First-principles data

According to r2SCAN, cubic NpAl₂ (space group Fd3̄m) has a states at Fermi level with spin-orbit coupling of 0.62 per eV per atom.
At the r2SCAN level, CrFe5 (space group C2/m) shows a shear modulus of 84.5 GPa, a Young's modulus of 214 GPa, a Poisson ratio of 0.27, a density of 7.74 g/cm³, a hydrostatic bulk modulus of 153 GPa and a universal anisotropy index of 0.56.
According to r²SCAN+rVV10, rhombohedral CsAuBr₂ (space group R3̄m) has a field gradient Vzz (Cs) of 7.64 ×10²¹ V/m², a field gradient's asymmetry (Cs) of 0.00, a quadrupole coupling size (Cs) of 0.633 MHz, a highest NQR line (Cs) of 0.136 MHz, a field gradient Vzz (Br) of 36.2 ×10²¹ V/m² and a field gradient's asymmetry (Br) of 0.00.
According to HSE06, a vacancy–gallium defect pair (V_O–Ga_Mg) in B1 magnesium oxide has a transition level above valence band (0/-1) of 5.86 eV and a transition level below conduction band (0/-1) of 0.68 eV.
At the r²SCAN+SOC level, zincblende indium phosphide (space group F4̄3m) shows a undoped conductivity over relaxation time (600 K) of 0.00014 ×10¹⁸ per Ω m s and a undoped conductivity over relaxation time (900 K) of 0.0083 ×10¹⁸ per Ω m s.
At the r²SCAN with HSE06 band edges level, a substitutional fluorine impurity at the oxygen site (F_O) in monoclinic barium bismuthate (space group C2/m) (lattice site 8j, frac. coords. 0.04 0.26 0.3, grown under conditions where the defect forms most readily) (remark: further charges may be stable) shows a formation energy with Fermi level in mid gap of 0.63 eV.
At the r²SCAN with HSE06 band edges level, hydrogen at an interstitial site (Hᵢ) in orthorhombic Nb₂O₂(SO₄)₃ (space group Pna2₁) shows a unpaired electrons (charge +1) of 0.00, a unpaired electrons (charge 0) of 1 and a unpaired electrons (charge -1) of 2.
According to PET-OMat-S (machine-learned potential), orthorhombic Zr₂Co₂Li (space group Immm) (uniaxially strained by -2% along [010]) has a volume of 16 Å³ per atom.
At the MACE-MPA-0 (machine-learned potential) level, trigonal NaAgRuCl₆ (space group P312) shows a shear modulus (Hill average) of 4.33 GPa, a Young's modulus (Hill average) of 11.77 GPa, an elastic constant C11 of 26.53 GPa, an elastic constant C12 of 17.59 GPa, an elastic constant C13 of 6.96 GPa and an elastic constant C33 of 16.39 GPa.
At the PET-OMat-S (machine-learned potential) level, tetragonal Mg₃Y₄Ga (space group P4/mmm) shows an energy of formation of -0.2 eV per atom.
According to r2SCAN, triclinic Cs₆TlGaSb₄ (space group P1̄) has a lattice thermal conductivity in its best direction at 300 K by the Boltzmann equation in r2SCAN of 0.21 W/(m K).
At the PBEsol level, rhombohedral Mg₂FeCu₃ (space group R3̄m) (remark: not the ground state) shows a net moment of 0.4 μB per atom.
According to r2SCAN, orthorhombic YPd₄P₂ (space group Cmmm) has a nearest neighbours (P–P) of 2.22 Å, a nearest neighbours (Pd–P) of 2.36 Å and a nearest neighbours (Y–Pd) of 3.03 Å.
Experiment gives Si3N4 (P31c) an optical gap of 5.6 eV (powder, diffuse reflectance edge). According to HSE06, α-silicon nitride has a theoretical least direct gap of 6.20 eV and a theoretical band gap with spin-orbit coupling of 6.14 eV.
At the MS-B86bl level, C15 HfCr₂ shows a theoretical band gap of 0.0 eV.
At the r2SCAN level, CrMn2Fe5 (space group I4/mmm) shows a resistivity times mean free path along worst axis of 12.2 ×10⁻¹⁶ Ω m² and a spin polarisation of current of 28 %.
According to TM, a neutral vacancy on the arsenic sublattice (V_As) (site 2 of 2) in orthorhombic Ga₃NAs₂ (space group C222₁) (24-atom cell, μi = μi(pure element)) (remark: doubtful: it includes the strain energy of another functional's geometry) has a defect formation energy of 2.5 eV.
According to r²SCAN+U, Bi2FeGaO6 (space group Pc) has a shear modulus of 41 GPa.
According to r2SCAN, a neutral Sn vacancy (site 1 of 3) in La2Pt3AgSn4 (space group P-4m2) (30-atom cell) has a density of states within about 0.4 eV of the Fermi level of 0.483 states/eV per atom.
According to r²SCAN+rVV10, the (0001) surface of Y4C2Se (space group R-3m) has a surface energy of 0.9 J/m².
At the r²SCAN+rVV10 with HSE06 band edges level, R32 Ni3S2(10-11) on Pm-3m BaSnO3(100) (remark: this method failed a lab check: a barrier's change between two metals on one substrate) shows an electron barrier of -0.142 eV and a hole barrier of 2.73 eV.
At the r²SCAN+rVV10 level, orthorhombic Na₄Au₂BiSb (space group Amm2) shows a field gradient Vzz (Bi) of -35.4 ×10²¹ V/m², a field gradient's asymmetry (Bi) of 0.63, a quadrupole coupling size (Bi) of 362 MHz, a highest NQR line (Bi) of 58.3 MHz, a field gradient Vzz (Sb) of -14.9 ×10²¹ V/m² and a field gradient's asymmetry (Sb) of 0.26.
At the r2SCAN level, monoclinic Mg₂Hf₃GeO₁₀ (space group Cm) shows a volume of 13 Å³ per atom.
At the r²SCAN+rVV10 level, amorphous silicon-selenium (50 at.% Si and 50 at.% Se) (remark: a learned potential made the glass) shows a density of 3.229 g/cm³, a Young's modulus of 32.461 GPa, a mean coordination of 3.007, a mean bond length of 2.321 Å and a formation energy of -0.230 eV/atom.